DFT results

Task: estimate the DFT-r2SCAN result for Au<sub>6</sub>PtPd<sub>2</sub> (#12).
Answer: unscreened free-carrier plasma energy ħω_p 6.07 eV, minimum unscreened plasma energy over polarizations 5.56 eV, −Re(ε)/Im(ε) at a wavelength of 633 nm 0.57, solar absorptance of an opaque sample 33 %, luminous transmittance of a 10 nm thick film 28 % and energy width ΔE of the hyperbolic window 0.00 eV

Task: estimate the PET-MAD-S 1.6 (machine-learned potential) result for ZnSnH6 (R-3) (remark: doubtful).
Answer: C<sub>44</sub> 40.86 GPa, ν (Hill average) 0.266, longitudinal wave velocity of the polycrystalline aggregate 5.347 km s⁻¹, speed of sound (shear waves, polycrystal) 3.019 km s⁻¹ and Debye temperature from elastic constants 438.9 K

Q: What does DFT-PBEsol give for SrCoCuZn (R3m) (remark: doubtful: the cell is unstable against strain in DFT)?
A: The C<sub>44</sub> is 13.48 GPa, the ν (Hill average) is 0.300, the longitudinal wave velocity of the polycrystalline aggregate is 4.231 km s⁻¹, the speed of sound (shear waves, polycrystal) is 2.261 km s⁻¹ and the Debye temperature from elastic constants is 280.4 K.

Q: What does r²SCAN+U+rVV10 shifted to the HSE06 gap give for NH<sub>4</sub>FeCl<sub>3</sub> (#1)?
A: The long-wavelength refractive index is 1.76, the ε<sub>∞</sub> is 3.09, the n at 589 nm is 1.79, the Δn (long-wavelength limit) is 0.035, the refractive-index anisotropy at 589 nm is 0.042 and the Abbe number V<sub>d</sub> is 35.

Q: What does DFT-r2SCAN give for ThSm<sub>2</sub>S<sub>5</sub> (#62) (absolute temperature 600 K)?
A: The cubic force at classical thermal amplitudes (% of harmonic) is 22, the percentage contribution of four-phonon processes to the scattering of heat-carrying phonons is 9 and the percent of lattice heat conduction due to interband phonon tunneling is 29.

Q: What does a hybrid's calculation of manganese's light (HSE06 ΔSCF on r²SCAN+U's structure, scaled to measurement) give for cubic perovskite CaCsF<sub>3</sub> (#221)?
A: The Mn²⁺ emission energy is 2.279 eV.

Task: estimate the DFT-HSE06 result for BeH2 (P42/mnm).
Answer: calculated band gap 4.42 eV

Task: estimate the DFT-r2SCAN result for the (40-1) surface of Sr21Sm2O24 (P2/m).
Answer: γ<sub>surf</sub> 0.64 J m⁻²

Task: estimate the r²SCAN+rVV10 result for KRbCs<sub>4</sub>Sb<sub>2</sub> (#187).
Answer: electron effective mass m* 0.22 m₀

Task: estimate the DFT-r2SCAN result for scheelite-type BaMoO4 (I41/a).
Answer: shear modulus 26 GPa and Young's modulus of elasticity 68 GPa

Task: estimate the DFT-r2SCAN result for Ruddlesden-Popper Al<sub>2</sub>Sm<sub>2</sub>SrO<sub>7</sub>.
Answer: maximum phonon wavenumber 798 1/cm, highest Γ-point LO phonon wavenumber 776 1/cm, phonon band centre 364 1/cm, Θ<sub>D</sub> from the first moment of the phonon DOS 698 K, largest phonon DOS gap 0 1/cm and zero-point energy correction 67.7 meV/atom
When Al2Sm2SrO7 (alloy, I4/mmm) is measured, the Debye temperature is 598 K (94.8% dense, from elastic constants, from ultrasonic sound velocities).

Q: What does r²SCAN+U+rVV10 give for Br5 I1 Mo1 Rb2 (I4mm, no. 107)?
A: The cell volume per atom is 33.6 Å^3/atom.

Q: What does r²SCAN+rVV10 give for the Pm-3m FeCo (110)/F-43m BAs (110) interface?
A: The shortest interatomic distance across the interface is 2.20 angstrom and the interfacial dipole shift is 0.22 eV.

Q: What does DFT-r2SCAN give for Al<sub>6</sub>AuBa<sub>2</sub>Si<sub>4</sub> (#166)?
A: The cell volume per atom is 22.8 Å^3/atom.

Task: estimate the DFT (LDA) result for Pd3Ag (Pm-3m) (-2.25% biaxial strain in the (001) plane).
Answer: electronic density of states near the Fermi level (within about 0.2 eV) 1.055 states/eV per atom

Q: What does DFT-r2SCAN give for Na2CdSiSe2Te2 (C2) (on the lattice of Ag2CdSiSe2Te2)?
A: The calculated band gap is 1.57 eV.

Q: What does DFT-r2SCAN give for CuAuZn5 (Imma)?
A: The DOS(E<sub>F</sub>) is 0.21 per eV per atom.

Q: What does DFT-r2SCAN give for RhNi<sub>4</sub>Mg (#216)?
A: The EFG tensor eigenvalue V<sub>zz</sub> for Mg is 0.00 ×10²¹ V/m², the EFG tensor eigenvalue V<sub>zz</sub> for Ni is 0.61 ×10²¹ V/m², the quadrupole asymmetry parameter for nickel is 0.00, the absolute value of the nuclear quadrupole coupling constant of nickel is 2.40 MHz, the position of the highest-frequency peak in the nickel NQR spectrum is 1.20 MHz and the EFG tensor eigenvalue V<sub>zz</sub> for Rh is 0.00 ×10²¹ V/m².

Q: What does r²SCAN0 give for RhAs3 (Im-3)?
A: The C<sub>33</sub> is 284 GPa, the C<sub>44</sub> is 92.4 GPa and the C<sub>66</sub> is 92.4 GPa.

Task: estimate the DFT-r2SCAN result for the Ni<sub>4</sub>Mn(121) surface (#87) (top layer Ni4Mn, then Ni4Mn).
Answer: magnetization integrated within the sphere around each topmost Ni atom 0.80 μB and magnetization integrated within the sphere around each topmost Mn atom 3.88 μB

Q: What does DFT-r2SCAN give for ZrHfGe<sub>2</sub>O<sub>8</sub> (#8) (at p = 5 GPa)?
A: The lowest optical-branch frequency at the BZ center (negative for an imaginary mode) is 89.96 1/cm, the mean clamped-ion dielectric constant is 3.890 and the directionally averaged long-wavelength refractive index is 1.972.

Q: What does r²SCAN+rVV10 give for I4/mmm Hf3Te2(001) on Fm-3m PbSe(110) (remark: this method failed a lab check: work of separation)?
A: The work per unit area to separate the interface into two free surfaces is 0.35 J m⁻².

Q: What does DFT-HSE06 give for LuSiO<sub>5</sub>B (#14)?
A: The calculated band gap is 6.99 eV.

Q: What does r²SCAN+U give for Co<sub>3</sub>La<sub>2</sub>SrO<sub>9</sub> (#15)?
A: The ρλ along the worst axis is 483 ×10⁻¹⁶ Ω m² and the spin polarisation of the current is 100 %.